Calculated properties

Formula & Space group & Case & Functional & Remark & Result & measured \\
\hline
barium platinum boride (BaPt6B2) & P6/mmm, hexagonal & - & DFT (r2SCAN) & - & NN Pt–B separation 2.15 Å; NN Ba–Pt separation 3.17 Å & - \\
CdCl2-type cobalt chloride & - & - & PBE0 & - & m_spin(Co) 2.69 Bohr magnetons & ordered moment 3.1 μB (rhombohedral, for Co, neutron diffraction) \\
orthorhombic vanadium(III) phosphate & Cmcm, orthorhombic & for T = 300 K & r2SCAN+U & - & median phonon mean free path for heat conduction 46 nm; median group speed of heat-conducting phonon modes 4.0 km s⁻¹; median phonon scattering time for heat-carrying modes 10 ps & - \\
AlN3Ti4 MAX phase & - & - & DFT (r2SCAN) & may be too low, without LO-TO splitting & phonon cutoff frequency 633 cm⁻¹ & - \\
potassium actinium telluride (KAcTe2) & R-3m, rhombohedral & - & DFT (r2SCAN) & - & mean electronic dielectric constant ε∞ 5.155; long-wavelength refractive index n∞ averaged over polarisation directions 2.270; signed birefringence (nε − nω) -0.274 & - \\
praseodymium scandium silicide (PrScSi) & I4/mmm, tetragonal & - & DFT (r2SCAN) & - & reflectivity for light of wavelength 450 nm 47 %; reflectivity for light of wavelength 550 nm 46 %; reflectivity for light of wavelength 633 nm 50 %; reflectivity for light of wavelength 650 nm 50 % & - \\
titanium tantalum oxide (TiTa3O6) & R-3, rhombohedral & (21-34) surface plane, terminated by TiO2 (out of TiTa3O6), with TaO2 (out of TiTa3O6), TiTa2O4 (out of TiTa3O6), Ta3O4 (out of TiTa3O6) and TiTa3O6 beneath, from the bulk band edges & hybrid DFT (HSE06) & - & conduction band minimum below the vacuum level 2.86 eV & - \\
intermetallic Y3Pt2Sn4 & C2/m, monoclinic & - & DFT (r2SCAN) & - & mean ε2 over 800–2500 nm (interband only, no Drude term) 36 & - \\
Br4Fr2ISb & I4mm, tetragonal & - & hybrid DFT (HSE06) & - & frequency of the lowest Γ-point optical mode (negative values denote imaginary frequencies) 23.91 cm⁻¹ & - \\
gadolinium magnesium aluminum sulfide (Gd3MgAlS7) & P63, hexagonal & - & DFT (r2SCAN) & - & 1D u_rms(Gd) at 298 K 0.090 Å; 1D u_rms(Mg) at 298 K 0.089 Å; 1D u_rms(Al) at 298 K 0.087 Å; 1D u_rms(S) at 298 K 0.088 Å & - \\
C18H15Cl3N2Zn & P-1, triclinic & - & r2SCAN+rVV10 & - & n-type DOS effective mass 11 m_e; 300 K effective density of conduction-band states NC 8.5e+20 cm^-3; splitting between the lowest and second-lowest conduction bands 0.15 eV; hole eff. mass 3.9 m_e; hole density-of-states effective mass 3.3 m_e; effective density of states at the valence band edge at 300 K 1.5e+20 cm^-3 & - \\
La6P2SiTe3 & C2/m, monoclinic & - & r2SCAN+rVV10 & - & λ at the reflectance dip 670 nm; reflectivity at the dip 23 % & - \\
Cs2Hg6S7 & P42nm & - & PBE0 & - & E_f -0.53 eV atom⁻¹ & - \\
Ta5Al & Cmmm & - & DFT (r2SCAN) & - & ρ × λ (worst axis) 17.3 ×10⁻¹⁶ Ω m² & - \\
intermetallic La2RhIn8 & P4/mmm, tetragonal & - & DFT (r2SCAN) & - & unscreened Drude ħω_p 4.53 eV; smallest eigenvalue of the unscreened plasma frequency tensor 3.19 eV; energy of the lowest-lying plasmon 11.96 eV; plasmonic quality factor −ε1/ε2 at 633 nm 0.37; solar-weighted absorptance of an optically thick sample 34 %; visible light transmission (VLT) through a 10 nm film 20 % & - \\
SrCaAu2Ga2 & P-3m1 & - & DFT (r2SCAN) & - & E_f -0.73 eV atom⁻¹ & - \\
copper germanium sulfide (Cu2GeS3) & P31m, trigonal & - & HSE12s & - & calculated bandgap energy 0.00 eV & Cu2GeS3 (Cc): band gap 1.65 eV (powder, 295 K, quantum-efficiency edge) \\
intermetallic Nb5Ta & P-62m, hexagonal & - & DFT (PBEsol) & - & V/N 18.0 Å³ per atom & - \\
Y4ZnGa3 & Pmm2 & - & DFT (r2SCAN) & - & bulk modulus B0 69 GPa & - \\
strontium aluminum oxide (Sr3Al4O9) & P-1, triclinic & for T = 600 K & DFT (r2SCAN) & - & cutoff frequency for 50% of the phonon heat transport in 100 nm grains 54 cm⁻¹; cutoff frequency for 90% of the phonon heat transport in 100 nm grains 331 cm⁻¹ & - \\
barium bismuth aluminum oxide (BaBi2Al4O12) & I4/m, tetragonal & for T = 300 K & DFT (r2SCAN) & - & third- to second-order force ratio F3/F2 in percent at classical thermal displacements 13; % of heat-carrying phonon scattering from 4ph processes 7; percentage of κ_lat carried by phonon coherences 8 & - \\
intermetallic NbV2Pt8 & C2/m, monoclinic & - & DFT (r2SCAN) & - & Vzz at the Nb nucleus -1.62 ×10²¹ V/m²; quadrupole asymmetry parameter for niobium 0.33; absolute value of the nuclear quadrupole coupling constant of niobium 12.5 MHz; Nb NQR frequency ν_NQR (highest line) 2.07 MHz; Vzz at the V nucleus -1.11 ×10²¹ V/m² & - \\
intermetallic Sc2MnPd9 & P4/mmm, tetragonal & - & DFT (r2SCAN) & - & maximum spin moment within an atomic sphere 4.21 Bohr magnetons & - \\
N3Sc4Si & P63/mmc, hexagonal & - & DFT (r2SCAN) & metallic, and in good metals electrons carry most of the heat & bulk-to-shear modulus ratio 1.32; speed of sound (longitudinal) 9.17 km s⁻¹; transverse acoustic velocity 5.63 km s⁻¹; average sound velocity 6.22 km s⁻¹; Debye temperature θD 783 K; κph,min 2.0 W/m·K & - \\